Computed values

When CuFePd$_2$ (space group I4/mmm) (up-up-down-down spin configuration) is calculated with WC, the maximum site-projected spin moment is 3.171 μB and the relative energy ΔE (FM start = 0) is 83.17 meV per Fe atom.
We ran SOGGA on Co2PtNi (space group Amm2) (-3% biaxial strain in the (100) plane) and found that its maximum site-projected spin moment is 1.740 μB.
When Eu$_2$H$_6$Zn (space group P-3m1) is calculated with hybrid DFT (HSE06), the maximum site-projected spin moment is 6.807 μB.
We ran hybrid DFT (HSE06) on ErAl2 (space group P6/mmm) and found that its maximum site-projected spin moment is 3.034 μB. Measurements on ErAl2 (Fd-3m) find an ordered moment of 8.8 μB (for Er, neutron diffraction).
We ran LDA+U on Ni2SiO4 (space group Fd-3m) (-1.5% biaxial strain in the (111) plane) and found that its maximum site-projected spin moment is 1.754 μB. Experiment gives Ni2SiO4 (Pnma) an ordered moment of 2.08 μB (for Ni, the larger of two sites' moments, at 2 K, by neutron diffraction, on a powder).
When CuV2O6 (space group P-1) (-0.5% uniaxial strain along [001]) is calculated with WC, the maximum site-projected spin moment is 0.550 μB. Experimentally, CuV2O6 (P-1) has an ordered moment of 0.72 μB (for Cu, assuming one of two possible magnetic structures, extrapolated to 0 K, by neutron diffraction, on a powder).
When CdCs$_2$F$_6$Ni (space group Fm-3m) is calculated with DFT-PBEsol (remark: not the ground state), the maximum site-projected spin moment is 1.670 μB.
When CuAl$_2$O$_4$ (copper aluminate) (space group Fd-3m) (ε_[111] = -1%, uniaxial) is calculated with hybrid DFT (HSE06), the maximum site-projected spin moment is 0.822 μB.
We ran DFT (r2SCAN) on a Ti atom occupying a Zr lattice site in OY$_3$Zr (space group R-3m) (1/7 substitution) (remark: doubtful) and found that its maximum site-projected spin moment is 2.321 μB.
When a P atom occupying a Se lattice site (site 3 of 3) in Se$_6$Sn$_2$Zr (space group P-3m1) (1/24 substitution) is calculated with r²SCAN+D3(BJ), the maximum site-projected spin moment is 0.273 μB.
When rutile vanadium dioxide (space group P4$_2$/mnm) (parallel (FM) spin order) is calculated with PBEsol+SOC, the maximum site-projected spin moment is 1.011 μB and the highest atom-resolved orbital moment m$_L$ in absolute value is 0.022 μB.
We ran hybrid DFT (HSE06) on As$_4$GaInV$_2$ (space group Amm2) and found that its maximum site-projected spin moment is 1.995 μB.